First-principles data

Calculations on bcc Pt with HSE yield a volume per atom of 15.3 Å³/atom. As measured, Pt (Fm-3m) has a volume of 15.09 Å³/atom (diffraction).